For cesium, the first ionization potential is 3.89 eV. The first ionization potential of helium is 24.59 eV. The first ionization potential of lithium is 5.39 eV. No's first ionization potential is 6.63 eV. The element bismuth has a first ionization potential of 7.29 eV. The element antimony has a first ionization potential of 8.61 eV.